Computed values

* NiWO4 (P2_1/c, monoclinic): r2SCAN+U Néel transition temperature 29 K, mean-field ordering temperature 38 K, Curie–Weiss temperature 3.9 K, magnon band width 15 meV, maximum magnon velocity v_max 3.4 km s⁻¹, slowest spin-wave velocity vsw 2.8 km s⁻¹; vs experiment: NiWO4 (P2/c): Curie-Weiss temperature -85 K (along b, by magnetic susceptibility, on a single crystal); NiWO4 (wolframite, P2/c): Néel temperature 67 K
* SnVSe2 (P6_3/mmc, hexagonal): DFT-r2SCAN Néel transition temperature 66 K, mean-field ordering temperature 160 K, Curie–Weiss temperature -359 K, magnon band width 150 meV, slowest spin-wave velocity vsw 26 km s⁻¹
* Na2MnS3 (C2/m, monoclinic): DFT-r2SCAN Néel transition temperature 65 K, mean-field ordering temperature 120 K, Curie–Weiss temperature -29 K, magnon band width 25 meV, maximum magnon velocity v_max 9.7 km s⁻¹
* Sr3LaTi2O8 (P1): r2SCAN+U Néel transition temperature 81 K, mean-field ordering temperature 188 K, Curie–Weiss temperature -166 K, magnon band width 103 meV, maximum magnon velocity v_max 61 km s⁻¹
* perovskite GdRhO3: DFT-r2SCAN Néel transition temperature 2.6 K, mean-field ordering temperature 3.8 K, Curie–Weiss temperature -3.5 K, magnon band width 0.31 meV, maximum magnon velocity v_max 0.12 km s⁻¹, slowest spin-wave velocity vsw 0.08 km s⁻¹
* Li5VCl8 (Cmmm, orthorhombic): r2SCAN+U Néel transition temperature 0.77 K, mean-field ordering temperature 1.2 K, Curie–Weiss temperature -1.6 K, magnon band width 0.36 meV, maximum magnon velocity v_max 0.27 km s⁻¹, slowest spin-wave velocity vsw 0.12 km s⁻¹
* MoCoRu2 (P4/mmm, tetragonal): DFT-r2SCAN (remark: The state that began with all its spins parallel has moments of quite other sizes, and lies 10 meV per spin above this order in r2SCAN, which is far less than in the model. So its spins don't follow the model, and none of these values can be relied on) Néel transition temperature 155 K, mean-field ordering temperature 216 K, magnon band width 372 meV
* LiRu3O8 (P2_1/c, monoclinic): DFT-r2SCAN Néel transition temperature 583 K, mean-field ordering temperature 887 K, Curie–Weiss temperature -899 K, magnon band width 260 meV, maximum magnon velocity v_max 83 km s⁻¹, slowest spin-wave velocity vsw 56 km s⁻¹